Calculated properties

Formula  Space group  System  Functional  Remark  top zone-centre optical mode [1/cm]  measured
Sn$_{2}$K$_{2}$O$_{3}$  I2$_{1}$3, #199  -  r2SCAN meta-GGA  without LO-TO splitting  658  -
ordered Mg$_{0.5}$Zn$_{0.5}$Te  P3m1, #156  -  PET-OMAD-S (machine-learned potential)  without LO-TO splitting  261  -
NaMgHCl2  P2/m  -  SevenNet-0+D3(BJ) (machine-learned potential)  without LO-TO splitting  1958  -
chalcopyrite GaCuSe$_{2}$  -  -  PET-OMAD-S (machine-learned potential)  without LO-TO splitting  239  highest zone-centre phonon 257 cm⁻¹ (polarised infrared reflectivity)
α-rhombohedral B  -  -3% biaxial strain in the (0001) plane  DFT (PBEsol)  without LO-TO splitting  1223  -
InBP$_{2}$  P3m1, #156  on the lattice of GaBP2  PET-OMAD-S (machine-learned potential)  without LO-TO splitting  808  -
B2 YMg  -  -  AM05  without LO-TO splitting  231  -
ThAu2P2  P-3m1  -  r2SCAN meta-GGA  without LO-TO splitting  257  -
trigonal YOF  -  -  SevenNet-0 (machine-learned potential)  without LO-TO splitting  453  -
wurtzite HgS  P6$_{3}$mc, #186  -  DFT (PBE)  without LO-TO splitting  266  HgS (cinnabar, P3121): highest zone-centre phonon 347.6 cm⁻¹ (powder, Raman spectroscopy)
CsCl-type GaRh  -  -  DFT-LDA  without LO-TO splitting  192  -
beta-LiAl  Fd-3m  -  PET-OMat-S (machine-learned potential)  without LO-TO splitting  361  -
ZnSnSe$_{2}$  P-4m2, #115  -  PET-MAD-S 1.6 (machine-learned potential)  without LO-TO splitting  175  -
Cu$_{5}$Ca  P6/mmm, #191  on the lattice of SrCu5  PET-OMAD-S (machine-learned potential)  without LO-TO splitting  243  -
In$_{2}$BPSb$_{2}$  I-4m2, #119  -  PET-OMAD-S (machine-learned potential)  without LO-TO splitting  481  -
chalcopyrite ZnSiAs$_{2}$  I-42d, #122  -  PET-OMAD-S (machine-learned potential)  without LO-TO splitting  388  -
KO  P6$_{3}$/mmc, #194  -  PET-OMAD-S (machine-learned potential)  without LO-TO splitting  809  KO (Cmce): highest zone-centre phonon 762 cm⁻¹ (powder, Raman)
antiperovskite Ti3InC  Pm-3m  -  PET-OMAD-S (machine-learned potential)  without LO-TO splitting  653  -
HgLi$_{2}$O$_{2}$  I4/mmm, #139  -  r2SCAN meta-GGA  without LO-TO splitting  652  -
Nb2W2CN  P4mm  -  PET-MAD-S 1.6 (machine-learned potential)  without LO-TO splitting  639  -
iodosodalite (Al$_{3}$Na$_{4}$Si$_{3}$O$_{12}$I)  -  -  r2SCAN meta-GGA  without LO-TO splitting  1095  -
Al$_{2}$CuNi  P4/mmm, #123  -  DFT-LDA  without LO-TO splitting  380  -
C  Fd-3m  -0.8% uniaxial strain along [001]  GFN1-xTB (tight binding)  without LO-TO splitting  1328  unstrained C (diamond, Fd-3m): highest zone-centre phonon 1332 cm⁻¹ (single crystal, Raman)
AuGa2  Fm-3m  -  r2SCAN meta-GGA  without LO-TO splitting  149  -
ordered Cd$_{0.5}$Zn$_{0.5}$Se  R3m, #160  -  DFT (PBEsol)  without LO-TO splitting  211  -
fluorite-type LuH$_{2}$  Fm-3m, #225  -  PET-OMAD-S (machine-learned potential)  without LO-TO splitting  1192  highest zone-centre phonon 1200 cm⁻¹ (powder, Raman spectroscopy)
Mg$_{2}$SrSb$_{2}$  P-3m1, #164  -  DFT (PBEsol)  without LO-TO splitting  238  -
TiPb$_{3}$O$_{6}$  Cm, #8  -  r2SCAN meta-GGA  without LO-TO splitting  805  -
NiRu  R-3m, #166  -  DFT (PBEsol)  without LO-TO splitting  249  -
wurtzite BP  -  at 16 GPa  DFT-LDA  without LO-TO splitting  881  BP (zinc blende, F-43m) at ambient pressure: highest zone-centre phonon 794 cm⁻¹ (300 K, Raman scattering)
Al$_{2}$PtIr  P4/mmm, #123  -  DFT (PBEsol)  without LO-TO splitting  397  -
SrCaCu4S4  P-3m1  -  r2SCAN+rVV10  without LO-TO splitting  342  -